Values from experiment

When Na3OBr (Pm-3m, 5 atoms per cell, 295 K, powder X-ray diffraction) is measured, the unit-cell volume is 95.19 Å³. Researchers measured H4C3SN2 (Pbca, Z = 8, 100 K, diffraction) and found that its unit-cell volume is 850.4 Å³. Researchers measured NaBiO3 (ilmenite, R-3, hexagonal axes, Z = 6, powder neutron diffraction) and found that its unit-cell volume is 429.2 Å³. Researchers measured Mg2Ge (Fm-3m, 12 atoms per cell) and found that its unit-cell volume is 260.9 Å³. When KVP2S7 (C2, 22 atoms per cell, diffraction) is measured, the unit-cell volume is 512.9 Å³. Researchers measured HoCoO3 (Pnma, Z = 4, diffraction) and found that its unit-cell volume is 205.5 Å³. When RbInTe3O8 (P-1, Z = 2, 298 K, diffraction) is measured, the unit-cell volume is 449.1 Å³. When Au (cubic, Fm-3m, 4 atoms per cell) is measured, the unit-cell volume is 67.42 Å³. When PH9C2N4O4 (Cc, 80 atoms per cell, 293 K, diffraction) is measured, the unit-cell volume is 744.7 Å³. Researchers measured GaH11C5NCl3 (P-1, Z = 2, 123 K, diffraction) and found that its unit-cell volume is 506.6 Å³. Researchers measured TmMnO3 (P63cm, Z = 6, polycrystal, X-ray diffraction) and found that its unit-cell volume is 365.5 Å³. When Fe12N5 (P-31m, 34 atoms per cell, diffraction) is measured, the unit-cell volume is 319.5 Å³.